{"formula": "Lu2SSeH2", "sg": "P-3m1", "xc": "DFT (r2SCAN)", "static permittivity": 16.1}
{"formula": "CaMo2O4", "sg": "Fd-3m", "xc": "r2SCAN+U, with HSE06's ε∞", "static permittivity": 9.5}
{"formula": "CdBeO2", "sg": "Pmc21", "xc": "DFT (r2SCAN)", "static permittivity": 11.2}
{"formula": "BaSrMgP2", "sg": "Cmc21", "xc": "r2SCAN and r2SCAN+rVV10", "static permittivity": 14.7}
{"formula": "BaO", "sg": "P63/mmc", "xc": "r2SCAN and r2SCAN+rVV10", "static permittivity": 17.9, "measured": "BaO (Fm-3m): static permittivity = 34 (dielectric measurement up to radio frequencies)"}
{"formula": "CdBe4Te5", "sg": "I-4", "xc": "HSEsol", "static permittivity": 8.6}
{"formula": "β-Si3N4", "xc": "hybrid DFT (HSE06)", "static permittivity": 7.6, "measured": "static permittivity = 7.9 (β, ceramic, 298 K)"}
{"formula": "AgPSe3F6", "sg": "C2/m", "xc": "r2SCAN and r2SCAN+rVV10", "static permittivity": 7.3}
{"formula": "AlSiO3", "sg": "P-31m", "xc": "DFT (r2SCAN)", "static permittivity": 6.9}
{"formula": "Zn3Mg2S3O2", "sg": "P1", "xc": "DFT-PBEsol", "static permittivity": 9.0}
{"formula": "Sr2ZnBiSb", "sg": "Cmc21", "xc": "r2SCAN and r2SCAN+rVV10", "static permittivity": 18.3}
{"formula": "SnO", "sg": "Pmn21", "xc": "r2SCAN and r2SCAN+rVV10", "static permittivity": 11.6, "measured": "SnO (tP4, P4/nmm): static permittivity = 9.72"}
{"formula": "SnEuF7", "sg": "P21", "xc": "r2SCAN and HSE06", "static permittivity": 6.7}
{"formula": "AlMgYS4", "sg": "Imma", "xc": "DFT (r2SCAN)", "static permittivity": 11.8}
{"formula": "ordered Mg0.2Zn0.8Se", "sg": "I-4", "xc": "r2SCAN+D3(BJ)-ATM", "static permittivity": 8.7}
{"formula": "tarapacaite (CrK2O4)", "xc": "DFT (r2SCAN)", "static permittivity": 7.2, "measured": "static permittivity = 7.3 (298 K, at 60 MHz)"}
{"formula": "TiSi4C5", "sg": "I-4", "xc": "DFT-PBEsol", "static permittivity": 14.2}
{"formula": "MgGeP2O8", "sg": "C2/m", "case": "[001] axis strained uniaxially by -2%", "xc": "DFT-PBEsol", "static permittivity": 8.6}
{"formula": "BiAgCs2Cl6 double perovskite", "xc": "DFT-PBEsol", "static permittivity": 13.1}
{"formula": "Ba4Mn3O10B", "sg": "Amm2", "xc": "r2SCAN+U and HSE06", "static permittivity": 17.6}
{"formula": "brown phase CuNd2BaO5", "xc": "r2SCAN and HSE06", "static permittivity": 20.6, "measured": "static permittivity = 22.1 (ceramic, microwave frequency)"}
{"formula": "In2O3", "sg": "Pbcn", "case": "+1.5% strain along [010], no Poisson relaxation", "xc": "r2SCAN+D4", "static permittivity": 13.8}
{"formula": "BaSr2TiO5", "sg": "Immm", "xc": "DFT (r2SCAN)", "static permittivity": 47.7}
{"formula": "KNaAl2Po3Te", "sg": "C2", "xc": "DFT-PBEsol", "remark": "doubtful", "static permittivity": 18.2}
{"formula": "Bi2GeO5", "sg": "Cmc21", "case": "ε_biax = +1.5% in the (100) plane, all other strains zero", "xc": "DFT-PBEsol", "static permittivity": 32.7}
{"formula": "Zn3Mg3S2Te3Se", "sg": "Cm", "case": "[010] axis strained uniaxially by +1%", "xc": "DFT (r2SCAN)", "static permittivity": 8.8}
{"formula": "monoclinic Gd2O3", "sg": "C2/m", "xc": "r2SCAN, with HSE06's ε∞", "static permittivity": 24.3, "measured": "Gd2O3 (Ia-3): static permittivity = 10"}
{"formula": "MoCoTeO6", "sg": "P21212", "xc": "r2SCAN+U+rVV10 and HSE06", "static permittivity": 14.5, "measured": "static permittivity = 10.07 (polycrystal, kHz capacitance)"}
{"formula": "CdCl2-type CoCl2", "sg": "R-3m", "xc": "PBEsol+U", "remark": "on the crystal relaxed again in that", "static permittivity": 5.3}
{"formula": "VRbCl3", "sg": "P63/mmc", "xc": "r2SCAN+U+rVV10 and HSE06", "static permittivity": 6.8}
{"formula": "SnSrN2", "sg": "I-42d", "xc": "SOGGA", "remark": "doubtful", "static permittivity": 16.0}
{"formula": "alpha-quartz GeO2", "sg": "P3121", "case": "+6.75% shear strain between [1-100] and [11-20]", "xc": "DFT (r2SCAN)", "static permittivity": 5.9, "measured": "unstrained GeO2 (P42/mnm): static permittivity = 14.5 (single crystal, in the basal plane, infrared reflectance)"}